Hf2ZrIn (I4/mmm)
functional: r2SCAN
single-crystal elastic constant C11: 162 GPa
single-crystal elastic constant C12: 97.7 GPa
single-crystal elastic constant C13: 66.2 GPa
single-crystal elastic constant C33: 162 GPa
single-crystal elastic constant C44: 69.1 GPa
single-crystal elastic constant C66: 89.6 GPa

tetragonal CsO2 (I4/mmm)
functional: HSE06
computed bandgap: 2.27 eV

ordered Hf0.8Ti0.2S0.2Se1.8, neutral hafnium vacancy (V_Hf) (site 1 of 4) in a sheet, 30-atom cell
functional: r2SCAN
remark: doubtful
WF: 6.06 eV

CaMgBi2 (P4/nmm)
functional: r2SCAN+rVV10
real permittivity ε′ at 633 nm: 11
absorptive part ε_2 of the complex permittivity for 633 nm light: 6.6

orthorhombic germanium monosulfide (Pnma), vanadium on the germanium site, 1 in 16
functional: optPBE-vdW
total magnetization of the cell: 3 Bohr magnetons
largest atomic spin magnetic moment: 2.448 Bohr magnetons

Fe6PdPt3Ni4 (P1)
functional: PBEsol
average distance from Pd to its 12 nearest neighbors: 2.595 Å

Zr5BSn3 (P63/mcm), -0.5% uniaxial strain along [1-100]
functional: r2SCAN
lattice parameter a: 8.523 Å
unit-cell parameter c: 5.837 Å
volumetric mass density: 7.421 g/cm³
mean nearest-neighbour distance: 2.719 Å
minimum first-shell coordination distance d_min of Sn: 2.954 Å
longest Sn bond length in the first coordination shell: 3.712 Å

Nb5In2Ga (I4/mcm)
functional: r2SCAN
formation energy per atom: -0.17 eV per atom

palladium monosilicide (PdSi) (P4/nmm)
functional: r2SCAN
bulk modulus: 165 GPa

HfGe(BO3)2 (R-3)
functional: r2SCAN
nearest-neighbour bond length d(B–O): 1.38 Å
nearest-neighbour bond length d(Hf–O): 2.08 Å
nearest-neighbour bond length d(Ge–O): 2.38 Å

(10-10)-oriented AlRhO3 surface (P63/mmc), AlO2 termination above Rh2O2, from the bulk band edges
functional: r2SCAN
surface ionization potential: 5.43 eV

BaSrTa2O7 (Immm)
functional: r2SCAN
volume per atom: 14.4 Å3/atom
expt.: volume = 14.35 Å³/atom (diffraction)

In3Al2Sb5 (I-4m2), (100) surface, 4.5 Å film
functional: r2SCAN+D3(BJ)
γ_surf: 0.53 J m⁻²

BaZnOTe (P63mc), holes
functional: r2SCAN + spin-orbit coupling
S (300 K, doping 1e+18 cm⁻³): 430 μV K⁻¹
S (300 K, doping 1e+19 cm⁻³): 238 μV K⁻¹
S (300 K, doping 1e+20 cm⁻³): 89 μV K⁻¹
S (300 K, doping 1e+21 cm⁻³): 25 μV K⁻¹

Bi3AuO6 (Cmc21)
functional: HSE06
computed E_g^dir: 2.86 eV
computed SOC-corrected band gap: 2.73 eV
computed min. direct gap (incl. SOC): 2.79 eV

InGaO3 (R-3), (0001) surface, ending in Ga over 3 O, from the bulk band edges
functional: r2SCAN
surface ionization potential: 7.06 eV